Calculated properties

Compound	Symmetry	Case	Method	Result	measured
tetragonal Sr3CrRuO7	I4mm	double counting: following, kelvin: 600	PBEsol+DMFT at 600 K with no U on the anions, paramagnetic	paramagnet's gap by DMFT 0.0 eV; paramagnet's largest lasting local moment along one axis by DMFT 2.6 μB; largest instantaneous local moment along one axis by DMFT 2.84 μB	-
orthorhombic NaCuS	Pnma	-	hybrid DFT (HSE06)	calculated least direct gap 2.65 eV	-
trigonal LiCu2Zn3	P-3m1	-	DFT-PBEsol	mean linear thermal expansion at 300 K in the full quasi-harmonic approximation by PBEsol 23.4 10⁻⁶/K; share of the other modes' expansion at 300 K that stiffening modes cancel, by PBEsol 0.0 %	-
NaCl-type CaTe	-	at a pressure of 1.5 GPa	DFT (LDA)	hole mass (harmonic mean over directions) 0.277 m_e	-
NaAu2	P6/mmm	-	DFT-PBEsol	density of states within about 0.2 eV of the Fermi level 0.240 states/eV per atom; mean Fermi velocity 12.70 10⁵ m/s; Drude plasma energy (mean over directions) 7.300 eV; Drude plasma energy (in the basal plane) 6.506 eV; Drude plasma energy (along c) 8.674 eV; resistivity times mean free path, ρλ (mean over directions) 11.63 10⁻¹⁶ Ω m²	-
HfPtSi	F-43m	-0.75% biaxial strain in the (111) plane	vdW-DF-cx	volume 18.4 Å³ per atom	unstrained HfPtSi (Pnma): volume 15.91 Å³/atom (diffraction)
tetragonal Na3VO4	P-42_1c	-	r²SCAN, of the electrons alone, at long wavelengths	refractive index 1.650; birefringence 0.013	-
Fe2P	P-62m	-	DFT (r2SCAN)	calculated band gap 0.00 eV	band gap 0 eV (metallic, no gap)
Cd3SeTe2	P3m1	neutral Te-on-Se antisite (site 2 of 2), 36-atom cell	DFT-PBEsol	calculated widest gap near the Fermi level 0.363 eV; calculated gap between filled and empty levels 0.363 eV	-
hexagonal NbMnAs	P-62m	-	DFT-PBE	volume 14.8 Å³ per atom	-
rhombohedral Ca4MgO5	R-3m	-	hybrid DFT (HSE06)	formation energy -2.90 eV per atom	-
tetragonal TiNbC2	P4/mmm	-	DFT-PBEsol	density 6.517 g/cm³; mean distance to the nearest neighbour 2.182 Å; lattice constant a 3.102 Å; lattice constant c 4.363 Å; mean distance from the Ti site to its 6 nearest neighbours 2.190 Å	-